B6S [Pmna]; DFT-HSE06; theoretical band-gap energy 3.87 eV
RuYSi2 [P21/m]; DFT-r2SCAN; theoretical band-gap energy 0.00 eV
Sc2Sr3TeO9 [P-3m1]; GW (G0W0@r2SCAN); theoretical band-gap energy 5.83 eV
GaBiBa2O6 [Fm-3m]; DFT-HSE06; theoretical band-gap energy 0.31 eV
tetragonal CaTiO3 [I4/mcm], +2.4% uniaxial strain along [100]; GW (G0W0@r2SCAN); theoretical band-gap energy 3.86 eV; vs expt.: unstrained CaTiO3 (Pnma): band gap 3.24 eV (powder, diffuse reflectance)
Sn2BeMgP4 [I-4]; DFT-r2SCAN; theoretical band-gap energy 1.45 eV
CaSn2S4 [Pnma]; DFT-HSE06; theoretical band-gap energy 1.98 eV
C3H4N4 [P-1]; DFT-HSE06; theoretical band-gap energy 3.53 eV
Hf0.938V0.062O2 [P21/c], random alloy; DFT-HSE06; theoretical band-gap energy 3.14 eV
C5Ge4Si7 [Pm]; DFT-HSE06; theoretical band-gap energy 0.00 eV
In2SeS [P63mc]; DFT-HSE06; theoretical band-gap energy 1.43 eV
CrAgRb2Cl6 [P-3m1]; DFT-HSE06; theoretical band-gap energy 3.13 eV
CdHgCs2F6 [Fm-3m]; DFT-HSE06; theoretical band-gap energy 3.71 eV
LaPtAsO [P4/nmm]; DFT-HSE06; theoretical band-gap energy 0.00 eV
PbTlI3 [Cmcm]; DD-r2SCANH with spin-orbit coupling; theoretical band-gap energy 2.41 eV; vs expt.: band gap 2.25 eV (single crystal)
Pt6RhSb [P4/mmm]; DFT-HSE06; theoretical band-gap energy 0.00 eV
Mg3N2 [P63/mmc]; DFT-HSE06; theoretical band-gap energy 2.51 eV; vs expt.: Mg3N2 (Ia-3): band gap 2.8 eV
Zn2V3TaC2 [P3m1]; DFT-r2SCAN; theoretical band-gap energy 0.00 eV
SnPt4Zr4GeSi2 [Pm], +2.4% uniaxial strain along [001]; DFT-HSE06; theoretical band-gap energy 1.40 eV
AlInTe2 [I4/mcm]; DFT-HSE06; theoretical band-gap energy 0.20 eV
LiCuInAlTe4 [I-4]; optB88-vdW; theoretical band-gap energy 1.00 eV
α-Na2S2 [P-62m]; DFT-HSE06; theoretical band-gap energy 1.93 eV
Th2Cr2C3 [C2/m]; DFT-r2SCAN; theoretical band-gap energy 0.00 eV
Bi2IrLiO6 [R3], -3.6% biaxial strain in the (11-20) plane; LAK; theoretical band-gap energy 0.00 eV